DFT results

Calculations on MgNiF5 in P21/c with r²SCAN+U yield a bulk modulus of 72 GPa.
With DFT-r2SCAN, we obtain for W3MnRh4 in Pmm2 a bulk modulus of 264 GPa.
With vdW-DF-cx, we obtain for NbFeSb half-Heusler a bulk modulus of 181 GPa.
With DFT-r2SCAN, we obtain for MnFe2NiGe2 in P-3m1 a bulk modulus of 147 GPa.
Calculations on Hf4AuGeC2 in P-6m2 with DFT-r2SCAN yield a bulk modulus of 168 GPa.
With DFT-r2SCAN, we obtain for La2AgGa in Fm-3m a bulk modulus of 54 GPa.
With DFT-r2SCAN, we obtain for Y2Ni4Ge3Sb in P-4m2 a bulk modulus of 125 GPa.
Calculations on Y2MgInN in P4/mmm with DFT-r2SCAN yield a bulk modulus of 89 GPa.
Calculations on Pd7Au in Fm-3m with DFT-r2SCAN yield a bulk modulus of 179 GPa.
With r²SCAN+rVV10, we obtain for Mn2Se3S in P-3m1 a bulk modulus of 36 GPa.
With DFT-r2SCAN, we obtain for Ho3Pt2Ga9 in Immm a bulk modulus of 101 GPa.
Calculations on C8H10Mn3N8O10 in P21/c with r²SCAN+rVV10 yield a bulk modulus of 33 GPa.
With DFT-r2SCAN, we obtain for Zr2Ti3Bi2 in C2/m a bulk modulus of 94 GPa.
With r²SCAN+rVV10, we obtain for C12H10CoKN10 in C2/c a bulk modulus of 20 GPa.
Calculations on LiBaInTe2 in R3m with DFT-r2SCAN yield a bulk modulus of 19 GPa.
With DFT-r2SCAN, we obtain for Ba3RhGa3 in C2/m a bulk modulus of 26 GPa.
Calculations on C9H15N3O in P-1 with r²SCAN+rVV10 yield a bulk modulus of 13 GPa.
With DFT-r2SCAN, we obtain for CrN in P63/mmc a bulk modulus of 265 GPa. Experimentally, CrN (Pnma) has a bulk modulus of 262 GPa (powder, 295 K, synchrotron XRD in a diamond-anvil cell).
Calculations on sinoite (Si2ON2) with AM05 yield a bulk modulus of 131 GPa.
With PET-OMat-S (machine-learned potential), we obtain for BaCdSn in Imm2 a bulk modulus of 29 GPa.
With DFT-r2SCAN, we obtain for Ti3C2N in P-3m1 a bulk modulus of 275 GPa.
With DFT-r2SCAN, we obtain for AuCu3-type YIn3 a bulk modulus of 61 GPa.
Calculations on Ca8P2N3 in C2/m with DFT-r2SCAN yield a bulk modulus of 51 GPa.
With DFT-PBEsol, we obtain for Ti5Fe in Cmmm a bulk modulus of 135 GPa.